compound	symmetry	method	result	measured
C5H8LiNO4	P1	r2SCAN+rVV10	pressure coefficient of the band gap dE_g/dP -15.6 meV/GPa; calculated bandgap volume deformation potential α_V 0.48 eV; calculated a_V (lowest direct gap) 0.62 eV; bulk modulus of elasticity 30.9 GPa	-
CdSe	P63mc	r2SCAN+rVV10	pressure coefficient of the band gap dE_g/dP 41.3 meV/GPa; calculated bandgap volume deformation potential α_V -2.23 eV; calculated a_V (lowest direct gap) -2.23 eV; bulk modulus of elasticity 54.0 GPa	CdSe (wurtzite, P63mc): pressure slope of the gap = 40 meV/GPa, bulk modulus = 53 GPa
BaSrGeS4	P21/m	r2SCAN+rVV10	pressure coefficient of the band gap dE_g/dP -23.4 meV/GPa; calculated bandgap volume deformation potential α_V 0.88 eV; bulk modulus of elasticity 37.6 GPa	-
BaIn2As2O7	R32	r2SCAN	pressure coefficient of the band gap dE_g/dP 70.2 meV/GPa; calculated bandgap volume deformation potential α_V -3.72 eV; calculated a_V (lowest direct gap) -3.74 eV; bulk modulus of elasticity 53.1 GPa	-